Computed values

1. Hf2TaCo (P4/mmm): r2SCAN mean Bader charge on hafnium atoms 1.08 e, mean Bader charge on tantalum atoms -0.81 e, mean Bader charge on cobalt atoms -1.35 e
2. Hg2Zn3Se3 (Pmm2): r²SCAN+rVV10 mean atomic volume 23.8 Å3/atom
3. AlSi2ON3 (P63/m): HSEsol computed Eg 4.76 eV [lab value: band gap 6.2 eV (beta-sialon, ceramic)]
4. trigonal Rh3Ag2Sb (P-3m1, #164), +2.4% biaxial strain parallel to (0001): r2SCAN mean atomic volume 16.3 Å3/atom
5. VSb3Se8 (R-3m), at 300 K: r²SCAN+rVV10 (remark: metallic, and in good metals electrons carry most of the heat; the lattice part leaves out scattering by electrons, so may be too high) a-axis κph within one 100 nm crystallite 5.1 W/mK, lattice thermal conductivity κL of an individual 100 nm crystallite along the b axis 5.1 W/mK, κL along c in a single 100 nm grain 0.68 W/mK
6. tetragonal Hf2Mn (I4/mmm, #139): HSE06 lowest zone-center optical phonon frequency (negative if imaginary) 99.53 cm^-1
7. tetragonal CsKRb2Mg4P4 (I4mm, #107), -1% biaxial strain parallel to (100): LDA mean atomic volume 25.2 Å3/atom
8. monoclinic InAl2Se3 (C2/m, #12): r²SCAN+rVV10 mean atomic volume 26.7 Å3/atom
9. Zr2N2Te (P-3m1), +1.5% uniaxial strain along [11-20]: PBEsol mean atomic volume 16.5 Å3/atom
10. CuZn2InSe4 (I-42m): HSE06, on the structure from r²SCAN+rVV10 optical dielectric constant ε∞ calculated with HSE06 6.92
11. monoclinic CsBaF3 (C2/c, #15): r2SCAN E_above_hull 59 meV/atom, cohesive energy 4.66 eV/atom, density ρ 4.39 g/cm^3
12. monoclinic SiH2Br6 (C2/c, #15): r²SCAN+rVV10 density of states effective mass for electrons 0.91 m_0, electron effective density of states (Nc) at 300 K 2.2e+19 per cm³, energy separation to the next conduction band 0.32 eV, effective mass (holes) 5.4 m_0, effective hole mass for density of states calculations 8.6 m_0, effective density of states in the valence band at 300 K 6.3e+20 per cm³
13. monoclinic K3Ce2PaSe6 (C2/m, #12): r²SCAN+rVV10 electronic density of states at the Fermi level N(EF) 0.52 per eV per atom
14. orthorhombic Li6Sr3Ta2O11 (Pmma, #51): r2SCAN effective mass of electrons along the crystallographic b axis 1.2 m_0, electron effective mass me* along the a direction 1.3 m_0, conduction-band effective mass along c 1.8 m_0
15. tetragonal Ti4CuAg (P4/mmm, #123): r2SCAN ρλ figure of merit along the worst transport axis 24.9 ×10⁻¹⁶ Ω m²
16. cubic Ga4As3P (P-43m, #215), point defect As(i): HSE06 donor level (+/0) above Ev 0.81 eV, donor ionization energy (+/0) 0.86 eV, acceptor ionization energy (0/-) 1.07 eV, acceptor level (0/-) below Ec 0.60 eV
17. PdP2 (C2/c): r2SCAN vibrational free energy F_vib at T = 50 K 52 meV/atom, vibrational free energy F_vib at T = 100 K 50 meV/atom, vibrational free energy F_vib at T = 200 K 39 meV/atom, vibrational free energy F_vib at T = 298 K 20 meV/atom, vibrational free energy F_vib at T = 600 K -79 meV/atom, vibrational free energy F_vib at T = 1000 K -267 meV/atom
18. EuZr(BO3)2 (R-3): r2SCAN density of states effective mass for electrons 2.0 m_0, electron effective density of states (Nc) at 300 K 7.3e+19 per cm³, separation between the lowest conduction band and the next one of the same spin 0.33 eV, energy separation to the opposite-spin conduction band minimum 0.11 eV, energy separation to the next valence band of the same spin 0.00 eV
19. orthorhombic TaVO5 (Pnma, #62): r2SCAN position of the strongest infrared absorption band 727 cm^-1, highest infrared intensity among the vibrational modes 2512 km/mol, infrared intensity sum 16902 km/mol, max. polar LO freq. 1073 cm^-1
20. monoclinic Y2CrZrO6 (P21/c, #14), (010) surface plane: r2SCAN γ_surf 1.07 J m-2
21. hexagonal Tb3FeGaS7 (P63, #173): r2SCAN mean atomic volume 20.6 Å3/atom [lab value: volume 20.47 Å³/atom (173 K, diffraction)]
22. rhombohedral MgWN2 (R-3m, #166): r²SCAN+rVV10 magnetic moment 0.00 μB per atom
23. orthorhombic La4Au2Zn5Ag (Fmm2, #42): r²SCAN+SOC (remark: doubtful: it includes the strain energy of another functional's geometry) formation energy per atom -0.55 eV/atom
24. orthorhombic silver sesquioxide (Fdd2, #43), (010) surface plane: r2SCAN (remark: may be polar) γ_surf 0.91 J m-2